According to r²SCAN+rVV10, MoTe$_2$ (Pmn2$_1$) has a magnetization M of 0.0 μB/atom.
According to PBE, V$_2$Ni$_2$Al (I4/mmm) has a minimum plasma energy ħω_p over all directions of 2.89 eV, a free-carrier plasma frequency along the direction where it is highest of 3.76 eV, an rms group velocity of electrons at the Fermi energy of 2.16 10⁵ m/s, a resistivity scaling figure of merit ρ$_0$ × λ of 10.7 10⁻¹⁶ Ω m², a resistivity–mean free path product along the most favorable axis of 8.8 10⁻¹⁶ Ω m² and a worst-axis ρλ product of 19.0 10⁻¹⁶ Ω m².
According to r2SCAN, Li$_4$BrCl$_3$ (Pm$\bar{3}$m) has a cell volume per atom of 18 Å^3/atom.
At the PBE level, alpha-Ca shows a C$_{44}$ of 14.17 GPa, a Poisson's ratio ν$_H$ in the Hill approximation of 0.298, a longitudinal sound velocity v$_l$ (polycrystalline) of 4.240 km s⁻¹, a v$_t$ (polycrystal) of 2.273 km s⁻¹ and a Θ$_D$ (elastic) of 217.2 K. Measurements on it find a C44 of 16.3 GPa (fcc, single crystal, 295 K), a Poisson's ratio of 0.31 (fcc, polycrystal, derived from measured elastic moduli), a longitudinal speed of sound of 4180 m/s (fcc (A1), 348 K), a transverse speed of sound of 2210 m/s, or 2.21 km/s (α (Cu type, fcc)) and a Debye temperature of 230 K (fcc).
According to HSE06@PBE, AlB$_5$N$_6$ (R3) has a calculated E$_g$ of 6.6 eV.
According to r²SCAN+rVV10, from the optical spectrum, SrPtP (P6$_3$/mmc) has a Drude plasma energy ħω_p of 5.08 eV.
According to HSE06, Al$_4$Sb$_2$O$_9$ (P321) has a calculated E$_g$ of 4.2 eV.
At the HSE06 level, Rb2LiLuF6 (P63mc) shows a cell volume per atom of 17 Å^3/atom.
At the PET-OMAD, harmonic, on a structure that the potential relaxed and DFT didn't level, SrInPbH (P3m1) (element: Sr) shows a √⟨u²⟩ per Cartesian direction for Sr at T = 298 K (machine-learned force field) of 0.166 angstrom.
According to r2SCAN, LaMg$_2$Ag (F$\bar{4}$3m) has a density ρ of 5.00 g/cc, a cohesive energy (E$_{coh}$) of 2.75 eV per atom and a DOS at the Fermi level of 0.43 per eV per atom.
At the MACE-MPA-0 (machine-learned potential) level, Fe4Co3Pt (Cmmm) (+2% uniaxial strain along [010]) shows an E$_{strain}$ of 1.351 meV/atom and an axial stress under uniaxial loading (tensile positive) of 1.668 GPa.
According to r²SCAN+rVV10, Ag2CdSiSe4 (I-42m) has a density ρ of 5.52 g/cc, an energy above the lowest-energy combination of other phases of 30 meV/atom and a cohesive energy (E$_{coh}$) of 3.32 eV per atom.
At the PW91 level, InGaS$_2$ (P4/mmm) shows a K$_0$ of 60 GPa.
According to HSE06, RbAuCl$_3$ (C2/m) has a calculated minimum direct band gap of 1.22 eV.
According to r2SCAN, NaLiNb$_2$O$_6$ (R3) (remark: without LO-TO splitting) has an ω$_{max}$(Γ) of 905 cm^-1.
According to PET-OMat-S (machine-learned potential), 4H-Ag (P63/mmc) (-1.5% biaxial strain in the (0001) plane) has a cell volume per atom of 18 Å^3/atom. As measured, unstrained Ag (P63/mmc) has a volume of 18.04 Å³/atom (diffraction).